DFT results

## orthorhombic WTe2
r²SCAN+D3 results
unit-cell parameter a: 3.498 Å
unit-cell edge length b: 6.275 Å
c: 14.269 Å
measured: a = 6.282, b = 3.496 Å (orthorhombic Td, (literature setting, quoted experimental lattice constant, on the paper's own axes)